At the GGA-PBEsol level, intermetallic Ni2In3 (P-3m1) shows a unit-cell edge length a of 4.353 Å and a c lattice constant of 5.278 Å. Experiment gives it a = 4.39, c = 5.3 Å (δ', D5_13). At the r²SCAN level, Ni-site Pt (Pt_{Ni}) in NiZrGeAs (P4/nmm) (1 in every 8 substituted) shows a unit-cell edge length a of 3.729 Å, a c lattice constant of 9.373 Å, an average distance from the dopant site to its 8 nearest neighbors of 2.588 Å and a volume change per atom of 1.191 %. At the r²SCAN level, Cs2BeO2 (cesium beryllium oxide) (C2/m) shows a unit-cell edge length a of 12.47 Å, a b-axis lattice constant of 5.934 Å and a c lattice constant of 8.663 Å. According to optB86b-vdW, LaOBr (P4/nmm) has a unit-cell edge length a of 4.138 Å and a c lattice constant of 7.406 Å. Measurements on it find a = 4.14, c = 7.36 Å (PbFCl type). At the r²SCAN level, Co-site Ni (Ni_{Co}) in intermetallic Ru3CoAl4 (P4/mmm) (1 in every 4 substituted) shows a unit-cell edge length a of 2.956 Å, a c lattice constant of 11.76 Å, an average distance from the dopant site to its 8 nearest neighbors of 2.542 Å and a volume change per atom of 0.254 %. According to r²SCAN, Sc-site Lu (Lu_{Sc}) in Ca2ScPd3As4 (calcium scandium palladium arsenide) (P-4m2) (1 in every 4 substituted) has a unit-cell edge length a of 4.279 Å, a c lattice constant of 10.97 Å, an average distance from the dopant site to its 8 nearest neighbors of 2.886 Å and a volume change per atom of 0.720 %. According to r2SCAN+rVV10, Cr2OSBr2 (Pmmn) (at p = 1 GPa) has a unit-cell edge length a of 3.368 Å, a b-axis lattice constant of 4.435 Å, a c lattice constant of 15.70 Å, a mass density of 4.417 g/cc and a mean NN distance of 2.276 Å. At the r²SCAN level, ordered In0.5Ga0.5P0.5Sb0.5 (P2221) (+2% (001) biaxial strain) shows a unit-cell edge length a of 6.135 Å, a b-axis lattice constant of 6.157 Å, a c lattice constant of 5.869 Å, a mass density of 5.053 g/cc, a mean NN distance of 2.546 Å and a minimum first-shell coordination distance d_min of Sb of 2.659 Å. At the GGA-PBEsol level, orthorhombic GdScO3 (uniaxial strain ∥ [100]: +2%) shows a unit-cell edge length a of 5.830 Å, a b-axis lattice constant of 7.843 Å, a c lattice constant of 5.414 Å, a mass density of 6.713 g/cc, a mean NN distance of 2.117 Å and a minimum first-shell coordination distance d_min of Sc of 2.083 Å. In the lab, GdScO3 (orthorhombic perovskite, Pnma) shows a = 5.745, b = 7.931, c = 5.481 Å (Pnma setting, powder X-ray diffraction, on the paper's own axes). In the lab, unstrained GdScO3 (perovskite, Pnma) shows a density of 6.638 g/cm³ (from unit-cell volume). According to r²SCAN, Rh-site Ag (Ag_{Rh}) (site 2 of 3) in Sr2Rh4NiSb3 (strontium rhodium nickel antimonide) (C222) (1 in every 12 substituted) has a unit-cell edge length a of 6.259 Å, a b-axis lattice constant of 6.314 Å, a c lattice constant of 10.68 Å, an average distance from the dopant site to its 4 nearest neighbors of 2.740 Å and a volume change per atom of 1.474 %. At the r²SCAN level, Ru-site Bi (Bi_{Ru}) in Sr2CaRuO6 (strontium calcium ruthenium oxide) (P21/c) (1 in every 4 substituted) shows a unit-cell edge length a of 5.769 Å, a b-axis lattice constant of 5.900 Å, a c lattice constant of 10.01 Å, an average distance from the dopant site to its 6 nearest neighbors of 2.090 Å and a volume change per atom of 2.568 %. At the r²SCAN level, Au-site In (In_{Au}) in intermetallic Mg2PdAu4Zn (P4/mmm) (1 in every 16 substituted) shows a unit-cell edge length a of 4.166 Å, a c lattice constant of 7.672 Å, an average distance from the dopant site to its 12 nearest neighbors of 2.908 Å and a volume change per atom of 0.870 %. At the r²SCAN level, D022 TiAl3 (I4/mmm) shows a unit-cell edge length a of 3.823 Å, a c lattice constant of 8.566 Å, a mass density of 3.417 g/cc and a mean NN distance of 2.703 Å. Measurements on it find a = 3.854, c = 8.584 Å (diffraction) and a density of 3.4 g/cm³. According to r²SCAN, CdHfO3 (R-3) (at 6 GPa) has a unit-cell edge length a of 5.470 Å, a c lattice constant of 14.65 Å, a mass density of 8.896 g/cc and a mean NN distance of 2.059 Å. According to r2SCAN+D3(BJ), Hf5S3Se5Te2 (P3m1) (+1.5% biaxial strain in the (0001) plane) has a unit-cell edge length a of 3.807 Å, a c lattice constant of 31.02 Å, a mass density of 6.989 g/cc, a mean NN distance of 2.665 Å, a minimum first-shell coordination distance d_min of Te of 2.874 Å and a maximum distance from Te to its first-shell neighbors of 2.874 Å. At the HSE level, RbCuC2 (rubidium copper carbide) (P42/mmc) shows a unit-cell edge length a of 4.937 Å, a mass density of 2.772 g/cc, a mean NN distance of 1.911 Å and a mean separation ⟨d⟩ between copper and its 2 closest neighbors of 1.848 Å. In experiments on it, a = 4.918 Å (X-ray powder diffraction).